DFT results

With DFT (r2SCAN), we obtain for rhombohedral Zr6SbN (space group R-3) a partial DOS of Zr 4d states at E_F per eV and Zr atom of 0.85, a partial DOS of Sb 5s states at E_F per eV and Sb atom of 0.016, a partial DOS of Sb 5p states at E_F per eV and Sb atom of 0.061 and a partial DOS of N 2p states at E_F per eV and N atom of 0.086.
With hybrid DFT (HSE06), we obtain for cubic Ca3MgSe4 (space group Pm-3m) a theoretical band gap E_g of 2.04 eV.
With r²SCAN+rVV10, we obtain for monoclinic PaS2Br2 (space group C2/m) an electron band mass of 2.90 m₀.
Calculations on cubic Rb2SrPuO6 (space group Fm-3m) with r²SCAN shifted to the HSE06 gap with spin–orbit coupling yield an α at 589 nm (direct transitions only) of 0.00 per μm and a η_max of an ideal 0.5 μm thick solar cell (direct transitions only) of 14.4 %.
Calculations on monoclinic Ag8Au2Zn (space group C2/m) with DFT (r2SCAN) yield a Bader volume averaged over Ag sites of 16.8 Å³, a Bader volume averaged over Au sites of 19.5 Å³ and a Bader volume averaged over Zn sites of 13.9 Å³.
Calculations on Ti2Zn5Si (space group Pbam) with DFT (r2SCAN) yield a theoretical band gap E_g of 0.00 eV.
Calculations on hexagonal TmZnGa (space group P63/mmc) with DFT (r2SCAN) yield a V/N of 19.1 Å3/atom.
Calculations on tetragonal TiPd5Sn (space group P4/mmm) with DFT (r2SCAN) yield an unscreened intraband plasma energy of 2.46 eV, an energy of the lowest-lying plasmon of 9.15 eV, a negative of the ratio of the real to the imaginary part of the permittivity at 633 nm of 0.08, a percentage of solar radiation absorbed by an opaque slab of 37 %, a VLT (10 nm film) of 11 % and a hyperbolic window width of 0.00 eV.
Calculations on SrYAuSe3 (space group P21/m) with HSE06 with spin–orbit coupling yield an undoped thermopower at 600 K with ∇T along the direction of best electrical conduction of 76 uV/K, an undoped thermopower at 900 K with ∇T along the direction of best electrical conduction of 53 uV/K, a Seebeck coeff. (intrinsic, 2nd most conductive direction, 600 K) of -707 uV/K, a Seebeck coeff. (intrinsic, 2nd most conductive direction, 900 K) of -541 uV/K, a thermopower S at 600 K (undoped, direction of third-highest electrical conductivity) of -163 uV/K and a thermopower S at 900 K (undoped, direction of third-highest electrical conductivity) of -71 uV/K.
With r²SCAN+rVV10, we obtain for SiBiP (space group Cc) a 3p-projected electron count per Si site in the occupied bands of 2.5, a 6s-projected electron count per Bi site in the occupied bands of 1.9, a barycentre of the filled part of the Bi 6s band referenced to the Fermi energy of -10.82 eV, a 6p-projected electron count per Bi site in the occupied bands of 3.0, a barycentre of the filled part of the Bi 6p band referenced to the Fermi energy of -2.70 eV and a 3p-projected electron count per P site in the occupied bands of 3.6.
Calculations on holes in the valence band of monoclinic strontium aluminate (SrAl2O4) (space group C2) with HSE06 with spin–orbit coupling (remark: The holes are so heavy that they may hop rather than move in bands, which the calculation assumes) yield a Seebeck coefficient at 900 K and a carrier concentration of 1e+18 cm⁻³ of 876 uV/K, a Seebeck coefficient at 900 K and a carrier concentration of 1e+19 cm⁻³ of 678 uV/K, a Seebeck coefficient at 900 K and a carrier concentration of 1e+20 cm⁻³ of 479 uV/K and a Seebeck coefficient at 900 K and a carrier concentration of 1e+21 cm⁻³ of 281 uV/K.
With r²SCAN+rVV10, we obtain for Y2TeS2 (space group P-3m1) a hole effective mass in the ab plane of 0.56 m₀ and an effective hole mass along the crystallographic c axis of 0.40 m₀.
Calculations on the complex formed by a missing indium atom and a zinc-on-gallium antisite defect (V_In–Zn_Ga) in monoclinic IGZO (InGaZnO4) (space group P2/m) (ordered alloy) with hybrid DFT (HSE06) (remark: Zn_Ga–v_In can rearrange into a lower defect) yield a metastable (2-/3-) thermodynamic transition level above the valence band edge of 1.45 eV and a metastable (2-/3-) thermodynamic transition level below the conduction band edge of 1.53 eV.
Calculations on orthorhombic TiMo4Ga2 (space group Pmm2) with DFT (r2SCAN) yield a formation enthalpy of -0.26 eV atom⁻¹.
In experiments on unstrained Ca3WO6 (P21/c), the volume is 12.91 Å³/atom (diffraction). Calculations on double perovskite tricalcium tungstate (+0.5% equibiaxial strain in (100)) with hybrid DFT (HSE06) yield a V/N of 13.0 Å3/atom.
With r²SCAN+rVV10, we obtain for tetragonal BaMnP (space group P4/nmm) (remark: metallic, and in good metals electrons carry most of the heat) a ratio of bulk modulus to shear modulus of 1.65, a longitudinal sound velocity of 3.65 km/s, a shear wave velocity of 2.12 km/s, a Debye sound velocity v_D of 2.35 km/s, a Debye temp. of 232 K and a minimum lattice thermal conductivity of 0.48 W/mK.
With r²SCAN+rVV10, we obtain for Mo3Ge(110) on an AgAlTe2(110) substrate a minimum distance across the interface d_min of 2.62 angstrom and an interface dipole (ID) of -0.43 eV.
With DFT (r2SCAN), we obtain for a (10-14) slab of rhombohedral copper chromium diselenide (CuCrSe2) (space group R3m) (top layer a half layer of Cu, then CrSe, from the bulk band edges) an E_vac − E_VBM of 5.17 eV.
With r²SCAN+D3(BJ), we obtain for rhombohedral cobalt dioxide (CoO2) (space group R-3m) an a-axis lattice constant of 2.775 angstrom, a length of lattice vector c of 13.20 angstrom, a density ρ of 5.146 g/cc, a mean nearest-neighbour distance of 1.852 angstrom and an average distance from Co to its 6 nearest neighbors of 1.852 angstrom.
Calculations on a silicon dopant on a nitrogen site (Si_N) in wurtzite aluminum nitride (space group P63mc) with r²SCAN with HSE06 band edges (remark: further charges may be stable) yield a N_unpaired (q = +2) of 3, a N_unpaired (q = +1) of 2, a N_unpaired (q = 0) of 1 and a N_unpaired (q = -1) of 0.00.
Calculations on hexagonal LuCuIn (space group P-62m) with DFT (r2SCAN) yield an ω_p of 4.1 eV, an rms Fermi velocity √⟨v_F²⟩ of 0.65 ×10⁶ m/s, a density of states at the Fermi level for both spins of 0.31 per eV per atom, an electron–phonon coupling constant λ of 0.25, an electron-phonon coupling parameter for transport of 0.32 and a phonon energy at which the cumulative transport electron-phonon coupling reaches half its total of 11 meV.
Calculations on trigonal NiTa4S8 (space group P-3m1) with r²SCAN+rVV10 yield a magnitude of m_s(Ni) with SOC of 0.89 μB.
With r²SCAN with spin–orbit coupling, we obtain for holes in the valence band of rhombohedral calcium zirconate (CaZrO3) (space group R3c) a Seebeck coefficient at 300 K and a carrier concentration of 1e+18 cm⁻³ of 801 uV/K, a Seebeck coefficient at 300 K and a carrier concentration of 1e+19 cm⁻³ of 602 uV/K, a Seebeck coefficient at 300 K and a carrier concentration of 1e+20 cm⁻³ of 405 uV/K and a Seebeck coefficient at 300 K and a carrier concentration of 1e+21 cm⁻³ of 213 uV/K.
With DFT (r2SCAN), we obtain for Ca2Pt4Ga3Al (space group P-4m2) an average net Bader charge per Ca atom of 1.45 e, an average net Bader charge per Pt atom of -1.54 e, an average net Bader charge per Ga atom of 0.45 e and an average net Bader charge per Al atom of 1.90 e.
Calculations on monoclinic InGaNAs (space group Pm) with hybrid DFT (HSE06) (remark: doubtful: it includes the strain energy of another functional's geometry) yield a formation enthalpy of 0.04 eV atom⁻¹.
Calculations on tetragonal Cu9In2Ge (space group P4/mmm) ((110) plane strained biaxially by +2%, remaining dimensions unchanged) with HISS+SOC yield a theoretical band gap E_g of 0.00 eV.
With DFT (r2SCAN), we obtain for a (111)-oriented β-osmium tetraphosphide surface (top layer P, then P and Os) a γ_surf of 1.35 J/m2.
With DFT (r2SCAN), we obtain for cubic CuZr4Se4S4 (space group F-43m) a nearest-neighbour bond length d(Cu–S) of 2.33 angstrom, a nearest-neighbour bond length d(Zr–S) of 2.61 angstrom and a nearest-neighbour bond length d(Zr–Se) of 2.67 angstrom.
With DFT (LDA), we obtain for monoclinic V3Zn6Al2Ga (space group C2/m) a V/N of 13.1 Å3/atom.
With DFT (r2SCAN), we obtain for trigonal Mg2Pt3In (space group P-3m1) an Im ε_inter at ħω = 3 eV of 8.5 and an Im ε_inter at ħω = 5 eV of 5.8.
Calculations on SrRu2O6 (space group P-31m) with r²SCAN, with HSE06's ε∞ yield an ε(0) of 18.2.
Calculations on monoclinic Pb2ZnNpO6 (space group P21/c) with r²SCAN+U yield a 6s-projected electron count per Pb site in the occupied bands of 1.9, a centroid of the occupied Pb 6s PDOS (E_VBM = 0) of -5.78 eV, a 6p-projected electron count per Pb site in the occupied bands of 0.8, a centroid of the occupied Pb 6p PDOS (E_VBM = 0) of -3.40 eV, a 3d-projected electron count per Zn site in the occupied bands of 9.9 and a centroid of the occupied Zn 3d PDOS (E_VBM = 0) of -4.89 eV.